First-principles data

Task: estimate the PBE result for antifluorite Mg2Ge (No. 225) (at a pressure of 3 GPa).
Answer: Hill shear modulus 48.03 GPa, E_VRH 114.8 GPa, elastic tensor component C11 125.8 GPa, elastic tensor component C12 31.34 GPa, elastic tensor component C44 48.56 GPa and ν_H 0.195
Measurements on Mg2Ge (Fm-3m) at ambient pressure find a shear modulus of 46.9 GPa (single crystal, isotropic average of measured single-crystal elastic constants), a C11 of 118 GPa (single crystal, 298 K, adiabatic), a C12 of 23 GPa (single crystal, 298 K, adiabatic) and a C44 of 46.5 GPa (sound velocities).

Task: estimate the r2SCAN+rVV10 result for rhombohedral AgHgSbI6 (No. 146).
Answer: D_calc 6.04 g/cc, ΔE vs. competing phases 13 meV atom⁻¹ and E_coh 2.03 eV per atom

Q: What does r2SCAN give for rhombohedral Np2GeSe (No. 166)?
A: The maximum local moment m_max is 3.72 Bohr magnetons, the volume magnetization μ_0M is 0.00 T and the absolute spin polarisation at the Fermi level is 0.0 %.

Task: estimate the PBEsol+DMFT at 600 K with a fixed double counting, paramagnetic result for KNi4Se3 (P4/mmm) (double counting: fixed, kelvin: 600).
Answer: DMFT gap in the paramagnetic phase 0.0 eV, ratio of the DMFT effective mass to the band mass 1.7, coefficient of the T-linear electronic heat capacity per formula unit in DMFT 24.7 mJ/(mol K²), max. long-lived local moment m_z (DMFT, PM phase) 0.2 Bohr magnetons and max. local √⟨m_z²⟩ (DMFT) 1.02 Bohr magnetons

Q: What does r2SCAN give for CsNb3Te6 (P-1)?
A: The average volume per atom is 36.0 Å³/atom.

Task: estimate the PBE result for CoNiSi (P-62m).
Answer: maximum local moment m_max 0.48 Bohr magnetons, volume magnetization μ_0M 0.20 T, absolute spin polarisation at the Fermi level 41 % and ferromagnetic stabilization energy relative to the lowest competing magnetic order 5 meV per magnetic atom

Q: What does PBEsol give for GeSi3 (Fmm2)?
A: The Hill shear modulus is 43.48 GPa, the E_VRH is 110.4 GPa, the ν_H is 0.269, the empirical-model Hv is 6.565 GPa, the longitudinal sound speed in the polycrystalline material is 6.789 km/s and the transverse wave speed c_T in a polycrystalline solid is 3.814 km/s.

Q: What does r2SCAN, for the best-conducting or the mean polarisation give for tetragonal KTa2O5 (No. 141)?
A: The lowest plasmon energy (best-conducting or mean polarization) is 1.80 eV.

Q: What does r2SCAN give for cubic LaAcF6 (No. 225)?
A: The E_form is -4.24 eV per atom.

Q: What does r2SCAN, harmonic give for tetragonal CsSrAs (No. 129) (element: Sr)?
A: The single-axis r.m.s. atomic displacement √⟨u²⟩ of Sr at T = 298 K (r2SCAN meta-GGA) is 0.131 Å.

Task: estimate the r2SCAN+rVV10 result for tetragonal BaCrAs (No. 129).
Answer: magnetic moment per atom 0.00 Bohr magnetons per atom

Task: estimate the r2SCAN result for trigonal NaSn2Sb2 (No. 164).
Answer: D_calc 5.26 g/cc, E_coh 2.67 eV per atom and density of states at the Fermi energy 0.27 per eV per atom